crystal, symmetry, system, functional, remark, result, measured
Na2CO3, C2, -, DFT-r2SCAN, -, computed electronic band gap 4.93 eV, -
SrFeO2Cl, Cmcm, -, r2SCAN+U, -, ρ_calc 4.44 g/cm³, -
Li14P2O3N6, P-3, -, r2SCAN+rVV10, -, ρ_calc 2.23 g/cm³; energy relative to the most stable decomposition products -8 meV/atom; cohesive energy 4.00 eV atom⁻¹, -
alpha-Ta2C, -, under 3 GPa, DFT-r2SCAN, doubtful, c-axis Drude plasma frequency 4.113 eV, -
B2 ZrRu, -, -, DFT-PBEsol, -, νH 0.315; aggregate compressional wave velocity VP 5.737 km/s; aggregate shear-wave velocity VS 2.982 km/s; Debye temperature derived from elastic moduli 387.6 K, -
IrAsS, Pmn2_1, -, r2SCAN+rVV10, -, V/N 16.8 Å³ per atom, -
Tl2SeBr6, I4/m, -, r2SCAN+rVV10, -, V/N 30.3 Å³ per atom, -
spinel CuRh2S4, -, -, r2SCAN with the coupling to phonons, -, electronic heat capacity coefficient γel (r2SCAN functional) 19.78 mJ/(mol K²), -
BaSnS2, P21/c, -, r2SCAN+rVV10, -, V/N 28.2 Å³ per atom, volume 28.57 Å³/atom (diffraction)
half-Heusler ZrCoAs, -, -, AM05, -, directionally averaged hole effective mass (harmonic mean) 1.194 m₀; arithmetic mean of the Voigt and Reuss shear moduli 91.00 GPa; Young's modulus (Voigt–Reuss–Hill average) 231.4 GPa; elastic modulus C11 304.3 GPa; elastic modulus C12 101.0 GPa, -
Li2Pt2ZnGe2, Pmm2, -, DFT-r2SCAN, -, net magnetic moment μ 0.00 μB per atom, -
CsSnF3, Pnma, -, DFT-HSE06, -, computed electronic band gap 4.73 eV, -
LiBaInAs2, P2/m, -, DFT-HSE06, -, computed electronic band gap 0.75 eV, -
Sr4FeO5, C2, -, r2SCAN+rVV10, -, V/N 15.7 Å³ per atom, -
Li2RuSbO6, R-3, -, DFT-r2SCAN, -, net magnetic moment μ 0.00 μB per atom, -
Na2LiY3S6, C2/m, -, DFT-PBEsol, -, directionally averaged hole effective mass (harmonic mean) 0.669 m₀; arithmetic mean of the Voigt and Reuss shear moduli 31.79 GPa; Young's modulus (Voigt–Reuss–Hill average) 78.49 GPa; highest Γ-point phonon frequency of the simulation cell 278.3 cm-1; ΔH_mix relative to NaYS2 (R-3m) and LiYS2 (R-3m) 9.558 meV/atom; νH 0.234, -
GeSi5, C2/m, uniaxially strained by -0.5% along [001], AM05, -, computed direct band gap 0.711 eV, -
ZnAsO2F, P1, -, HSE06+D3, -, computed electronic band gap 4.79 eV, -
La2NiC2, I4/mmm, (1 1 0) face, DFT-r2SCAN, -, specific surface energy 0.83 J/m2, -
PbTh3O7, P2_1/m, -, DFT-r2SCAN, -, net magnetic moment μ 0.00 μB per atom, -
Sr2TiVO6, I4/mmm, -, r2SCAN+U, -, E_form -3.20 eV atom⁻¹, -
LaAuSi, Pmmm, -, DFT-r2SCAN, -, ρ_calc 8.63 g/cm³; cohesive energy 4.92 eV atom⁻¹; Fermi-level density of states 0.396 per eV per atom, -
Zr4PSBr4, P-3m1, -, vdW-DF3-opt2, -, E_form -1.45 eV atom⁻¹, -
ZrCuSiAs-type LaZnAsO, -, "gap: G0W0, wavelength: 808, thickness: 500", DFT-r2SCAN, -, computed Kane energy at the minimum direct band gap 0.00 eV, -